Crystal	Space group	Case	Functional	Result	expt.
PdCuBr$_{6}$	C2/m	atomically thin sheet, 1 layer	PBEsol+DMFT	Sommerfeld coefficient γ 22.248 mJ/(mol K²)	-
Fe$_{2}$CoIr$_{6}$	P$\bar{3}$1m	-	PBEsol+DMFT	Sommerfeld coefficient γ 54.117 mJ/(mol K²)	-
SrYPd$_{10}$	Pmmm	-	DFT-r2SCAN	distance to the convex hull 34 meV per atom; E$_{coh}$ 4.36 eV atom⁻¹; electronic density of states at the Fermi level N(E$_{F}$) 0.95 per eV per atom; γ$_{bare}$ 26.9 mJ/(mol K²); crystallographic density D$_{x}$ 9.46 g/cm3	-
ScMg$_{3}$In	R3m	-	DFT-r2SCAN	distance to the convex hull 106 meV per atom; E$_{coh}$ 2.45 eV atom⁻¹; electronic density of states at the Fermi level N(E$_{F}$) 0.67 per eV per atom; γ$_{bare}$ 7.90 mJ/(mol K²); crystallographic density D$_{x}$ 3.43 g/cm3	-
La$_{8}$Co$_{2}$Ni	Cm	-	DFT-r2SCAN	distance to the convex hull 106 meV per atom; E$_{coh}$ 4.13 eV atom⁻¹; electronic density of states at the Fermi level N(E$_{F}$) 1.00 per eV per atom; γ$_{bare}$ 26.0 mJ/(mol K²); crystallographic density D$_{x}$ 6.50 g/cm3	-
Ti$_{2}$Co$_{3}$Zn	P$\bar{3}$m1	on the lattice of Mn2Co3Zn	PBEsol+DMFT	Sommerfeld coefficient γ 16.626 mJ/(mol K²)	-
BeTe	Cmc2$_{1}$	-	DFT-PBEsol	average linear thermal expansion coefficient at 300 K 7.048 10⁻⁶/K; thermodynamic Grüneisen parameter γ$_{th}$ at 300 K 0.823; C$_{p}$ at 300 K 41.26 J/(mol K); 298.15 K entropy 53.10 J/(mol K)	BeTe (F-43m): linear thermal expansion coefficient 7.66 10⁻⁶/K (300 K, handbook value)
ordered W$_{0.25}$Mo$_{0.75}$	Fm$\bar{3}$m	-	PBEsol+DMFT	Sommerfeld coefficient γ 1.429 mJ/(mol K²)	-
Na$_{2}$GeO$_{3}$	Cmc2$_{1}$	-	r2SCAN, quasi-harmonic to first order, at constant pressure, with the electrons' part, if any	C$_{P}$ (r²SCAN, T = 300 K) 120.0 J/(mol K)	-
ScCo2In	Pmma	-	DFT-r2SCAN	distance to the convex hull 4 meV per atom; E$_{coh}$ 4.25 eV atom⁻¹; electronic density of states at the Fermi level N(E$_{F}$) 0.54 per eV per atom; γ$_{bare}$ 5.12 mJ/(mol K²); crystallographic density D$_{x}$ 6.96 g/cm3	-
Y2Cu3GaAl4	P-4m2	-	DFT-r2SCAN	distance to the convex hull 46 meV per atom; E$_{coh}$ 4.20 eV atom⁻¹; electronic density of states at the Fermi level N(E$_{F}$) 0.34 per eV per atom; γ$_{bare}$ 8.0 mJ/(mol K²); crystallographic density D$_{x}$ 5.20 g/cm3	-
Ni$_{8}$AlAs$_{2}$	Immm	-	DFT-r2SCAN	distance to the convex hull 39 meV per atom; E$_{coh}$ 4.50 eV atom⁻¹; electronic density of states at the Fermi level N(E$_{F}$) 0.48 per eV per atom; γ$_{bare}$ 12.4 mJ/(mol K²); crystallographic density D$_{x}$ 8.40 g/cm3	-
Pd$_{4}$CuSb	C2/m	-	DFT-r2SCAN	distance to the convex hull 59 meV per atom; E$_{coh}$ 4.07 eV atom⁻¹; electronic density of states at the Fermi level N(E$_{F}$) 0.38 per eV per atom; γ$_{bare}$ 5.34 mJ/(mol K²); crystallographic density D$_{x}$ 11.07 g/cm3; formation enthalpy with spin-orbit coupling -0.261 eV atom⁻¹	-
ordered MgTe$_{0.5}$Se$_{0.5}$	Cm	-	r2SCAN+rVV10	phonon entropy S$_{ph}$(50 K) 11.0 J/(mol K); phonon entropy S$_{ph}$(100 K) 26.8 J/(mol K); phonon entropy S$_{ph}$(200 K) 52.4 J/(mol K); phonon entropy S$_{ph}$(298 K) 70.2 J/(mol K); phonon entropy S$_{ph}$(600 K) 103.8 J/(mol K); phonon entropy S$_{ph}$(1000 K) 129.0 J/(mol K)	-
RbSnGeTe$_{3}$	Cmcm	-	r2SCAN+rVV10	distance to the convex hull 42 meV per atom; E$_{coh}$ 3.10 eV atom⁻¹; electronic density of states at the Fermi level N(E$_{F}$) 0.17 per eV per atom; γ$_{bare}$ 2.40 mJ/(mol K²); crystallographic density D$_{x}$ 5.11 g/cm3; formation enthalpy with spin-orbit coupling -0.444 eV atom⁻¹	-
LaRhBi	Pnma	-	DFT-r2SCAN	distance to the convex hull 36 meV per atom; E$_{coh}$ 4.75 eV atom⁻¹; electronic density of states at the Fermi level N(E$_{F}$) 0.89 per eV per atom; γ$_{bare}$ 6.27 mJ/(mol K²); crystallographic density D$_{x}$ 10.09 g/cm3; formation enthalpy with spin-orbit coupling -0.831 eV atom⁻¹	-
KEu$_{2}$MoO$_{6}$	C2/m	-	DFT-r2SCAN	distance to the convex hull 0.0 meV per atom; E$_{coh}$ 5.56 eV atom⁻¹; electronic density of states at the Fermi level N(E$_{F}$) 0.92 per eV per atom; γ$_{bare}$ 21.7 mJ/(mol K²); crystallographic density D$_{x}$ 5.94 g/cm3	-
V4P2N	Pbam	-	DFT-r2SCAN	distance to the convex hull 58 meV per atom; E$_{coh}$ 5.31 eV atom⁻¹; electronic density of states at the Fermi level N(E$_{F}$) 0.62 per eV per atom; γ$_{bare}$ 10.22 mJ/(mol K²); crystallographic density D$_{x}$ 5.63 g/cm3	-
Ti$_{4}$Ga$_{2}$AlGe$_{5}$	I$\bar{4}$m2	-	DFT-r2SCAN	distance to the convex hull 26 meV per atom; E$_{coh}$ 4.40 eV atom⁻¹; electronic density of states at the Fermi level N(E$_{F}$) 0.46 per eV per atom; γ$_{bare}$ 13.0 mJ/(mol K²); crystallographic density D$_{x}$ 6.27 g/cm3	-
Rh$_{2}$Co	-	slab model of the (0001) surface, about 13 Å thick ({111} on the underlying cubic axes)	PBEsol+DMFT	Sommerfeld coefficient γ 25.050 mJ/(mol K²)	-
LaRuIn	P$\bar{6}$2m	(10$\bar{1}$0) face, 12.9 Å film	PBEsol+DMFT	Sommerfeld coefficient γ 4.986 mJ/(mol K²)	-
VRuRhGa	F$\bar{4}$3m	-	DFT-r2SCAN	distance to the convex hull 49 meV per atom; E$_{coh}$ 5.35 eV atom⁻¹; electronic density of states at the Fermi level N(E$_{F}$) 0.93 per eV per atom; γ$_{bare}$ 8.76 mJ/(mol K²); crystallographic density D$_{x}$ 10.01 g/cm3	-
BaLaCo$_{4}$As$_{4}$	P4/mmm	-	DFT-r2SCAN	distance to the convex hull 36 meV per atom; E$_{coh}$ 4.32 eV atom⁻¹; electronic density of states at the Fermi level N(E$_{F}$) 0.55 per eV per atom; γ$_{bare}$ 13.0 mJ/(mol K²); crystallographic density D$_{x}$ 7.24 g/cm3	-
GaAs	P6$_{3}$/mmc	-	DFT-PBEsol	298.15 K entropy 84.28 J/(mol K)	GaAs (zincblende, F-43m): standard entropy 64.2 J/(mol K) (298.15 K)
Ba$_{4}$NiFe$_{3}$O$_{12}$	R$\bar{3}$m	-	r2SCAN+U	distance to the convex hull 9 meV per atom; electronic density of states at the Fermi level N(E$_{F}$) 0.13 per eV per atom; γ$_{bare}$ 6.2 mJ/(mol K²); crystallographic density D$_{x}$ 6.23 g/cm3	-
CsNaSnF$_{6}$	Pbcn	-	r2SCAN, harmonic	DFT (r2SCAN) vibrational entropy at T = 298 K 276.3 J/(mol K); largest vibrational wavenumber at the Brillouin-zone centre (r2SCAN, LO shift omitted) 586 cm-1; frequency of the leading phonon instability in r²SCAN (negative, 0 if no mode is unstable) 0 cm-1; min ω$_{opt}$(Γ) (r2SCAN, < 0 if imaginary) 28 cm-1; average phonon frequency ⟨ω⟩ calculated with r2SCAN 239 cm-1; DFT-r2SCAN zero point energy 44.5 meV per atom	-
Pd8Cu2Te	C2/m	-	DFT-r2SCAN	distance to the convex hull 23 meV per atom; E$_{coh}$ 4.03 eV atom⁻¹; electronic density of states at the Fermi level N(E$_{F}$) 0.51 per eV per atom; γ$_{bare}$ 13.3 mJ/(mol K²); crystallographic density D$_{x}$ 11.18 g/cm3; formation enthalpy with spin-orbit coupling -0.131 eV atom⁻¹	-
ScNi	Pm$\bar{3}$m	(110) face, 4.4 Å film	PBEsol+DMFT	Sommerfeld coefficient γ 3.540 mJ/(mol K²)	-
Sc3Se3S	Cm	-	a learned potential, harmonic, at constant volume, without any electrons' part, on a structure that the potential relaxed and DFT didn't	constant-volume heat capacity C$_{V}$ at 298 K (MLIP, harmonic approximation) 161.7 J/(mol K)	-
Nb$_{6}$C	P$\bar{3}$1m	on the lattice of Zr6C	PBEsol+DMFT	Sommerfeld coefficient γ 22.351 mJ/(mol K²)	-
Hf2Pd9Al	P4/mmm	-	DFT-r2SCAN	distance to the convex hull 1 meV per atom; E$_{coh}$ 5.25 eV atom⁻¹; electronic density of states at the Fermi level N(E$_{F}$) 0.22 per eV per atom; γ$_{bare}$ 6.2 mJ/(mol K²); crystallographic density D$_{x}$ 12.08 g/cm3; formation enthalpy with spin-orbit coupling -0.811 eV atom⁻¹	-
Zn3MnS4	P3m1	-	DFT-r2SCAN	phonon entropy S$_{ph}$(50 K) 25.6 J/(mol K); phonon entropy S$_{ph}$(100 K) 76.8 J/(mol K); phonon entropy S$_{ph}$(200 K) 169.6 J/(mol K); phonon entropy S$_{ph}$(298 K) 238.4 J/(mol K); phonon entropy S$_{ph}$(600 K) 370.4 J/(mol K); phonon entropy S$_{ph}$(1000 K) 470.4 J/(mol K)	-